Computed values

RhRu₂Li [P3m1] by DFT (r2SCAN) (remark: the magnetic order is undecided) -> net spin moment 0.04 μB per atom
In₂TeSe₂ [I4₁md], gap: own, wavelength: 589, thickness: 500 by DFT-PBEsol -> optical anisotropy Δn (589 nm) 0.116
α-LiFeO2-type InLiO₂, +2% biaxial strain parallel to (001) by DFT-PBEsol (remark: without LO-TO splitting) -> highest-frequency Γ mode without LO–TO splitting 499 1/cm
Al2AsSb [P-4m2], +1.5% biaxial strain in the (001) plane, other dimensions held by DFT (LDA) -> average electron effective mass 0.09 m_0
scheelite-type PbWO4 [I41/a] by hybrid DFT (HSE06) -> volume 15.3 Å³/atom [measured: volume 15.28 Å³/atom (diffraction)]
Ga₁₀Co₁₀Zr₁₀H₉ [P-4] by DFT (r2SCAN) -> density ρ 7.46 g cm⁻³, energy relative to competing phases 66 meV atom⁻¹, E_coh per atom 4.38 eV atom⁻¹, DOS at E_F 0.41 per eV per atom
Hf3Ge3N4O6 [Amm2] by MACE-MPA-0+D3(BJ) (machine-learned potential) -> ΔE_f -1.84 eV atom⁻¹
Sn4TeSeS6 [C2], 1 + 1 superlattice by DFT-PBEsol -> computed band-gap energy 1.27 eV
(21-31) Au₅Rb surface [P6/mmm] by DFT (r2SCAN) -> surface formation energy 0.71 J m⁻²
TiSiC₂ [P-4m2] by MACE-MPA-0 (machine-learned potential) -> elastic tensor component C44 79.54 GPa, ν_VRH 0.340, v_L (polycrystal) 8.416 km/s, transverse elastic wave velocity in the polycrystal 4.143 km/s, elastic-constant Debye temperature T_D 608.1 K
FeMnGd [Imma] by DFT (r2SCAN) -> density ρ 7.95 g cm⁻³, E_coh per atom 3.92 eV atom⁻¹, DOS at E_F 1.00 per eV per atom
V₅B₂P [I4/mcm] by DFT-PBE -> ΔE_f -0.86 eV atom⁻¹
NiNa₂N [P2/c] by DFT (r2SCAN) -> net spin moment 0.00 μB per atom
Sc2GeSiO7 [Cm] by DFT-PBE (remark: doubtful) -> hole effective mass m_h* harmonically averaged over directions 2.992 m_0
LaSCl [P4/nmm] by r2SCAN+D4 -> static dielectric constant 13.7
Rb₄H₃Cl [Im-3m] by hybrid DFT (HSE06) -> computed smallest direct gap 3.88 eV
VNa₂O₂N [Pna2₁] by r2SCAN+rVV10 -> ΔE_f -1.88 eV atom⁻¹
RbSb [C2/m] by r2SCAN+rVV10 -> net spin moment 0.11 μB per atom
RbB6 [Pm-3m] by DFT (r2SCAN) -> bulk modulus B_0 138 GPa
TlHF₂ [I4/mcm] by DFT (r2SCAN) -> net spin moment 0.00 μB per atom
AlB2-type NbB₂, +1% [0001] uniaxial strain by DFT (r2SCAN) (remark: without LO-TO splitting) -> highest-frequency Γ mode without LO–TO splitting 802 1/cm
Ir₇Sc₄As₆ [Im-3m] by DFT (r2SCAN) -> density ρ 12.00 g cm⁻³, energy relative to competing phases 40 meV atom⁻¹, E_coh per atom 5.74 eV atom⁻¹, DOS at E_F 0.33 per eV per atom
Bi₂Rh₆As₃ [P-6m2] by DFT-PBE -> density ρ 11.08 g cm⁻³, energy relative to competing phases 90 meV atom⁻¹, E_coh per atom 4.69 eV atom⁻¹, DOS at E_F 0.35 per eV per atom
ScCdCsS₃ [R3m] by hybrid DFT (HSE06) -> computed band-gap energy 2.83 eV
Bi₂Pb₅Hg [I4/mmm] by PBEsol, quasi-harmonic to first order -> direction-averaged linear CTE at 300 K from PBEsol 28.6 ppm/°C, thermodynamic Gruneisen parameter γ_th from PBEsol at T = 300 K 2.96, isochoric thermal pressure coefficient at 300 K calculated with the PBEsol functional 4.18 MPa/K
Th₂SbN₂ [I4/mmm] by DFT (r2SCAN) -> ΔE_f -1.75 eV atom⁻¹
CdMnTe2 [I-42d] by r2SCAN+rVV10 -> computed smallest direct gap 2.08 eV [measured: CdMnTe2 (alloy, F-43m): band gap 2.1 eV (293 K, optical absorption edge)]
NaCl-type YSe, -2% biaxial strain parallel to (001) by DFT (r2SCAN) -> DOS near E_F (about ±0.2 eV) 0.462 states/eV per atom, Fermi velocity averaged over the Fermi surface 8.851 10⁵ m/s, unscreened plasma energy averaged over polarisation directions 6.681 eV, ħω_p,ab 6.742 eV, c-axis unscreened plasma energy 6.557 eV, mean ρ_0 × λ over crystal directions 10.44 10⁻¹⁶ Ω m²
NbNaO₃ [Pna2₁] by hybrid DFT (HSE06) -> computed smallest direct gap 3.88 eV [measured: NbNaO3 (Pbcm): smallest direct gap 4.45 eV (295 K, spectroscopic ellipsometry)]
LiCs₃F₄ [Pm-3m] by DFT-PBEsol (remark: doubtful) -> hole effective mass m_h* harmonically averaged over directions 1.549 m_0
PdIn [Pm-3m] by DFT (r2SCAN) (remark: without LO-TO splitting) -> highest-frequency Γ mode without LO–TO splitting 140 1/cm
Li₂SiN₂ [I-42d] by DFT (r2SCAN) -> energy relative to competing phases -51 meV atom⁻¹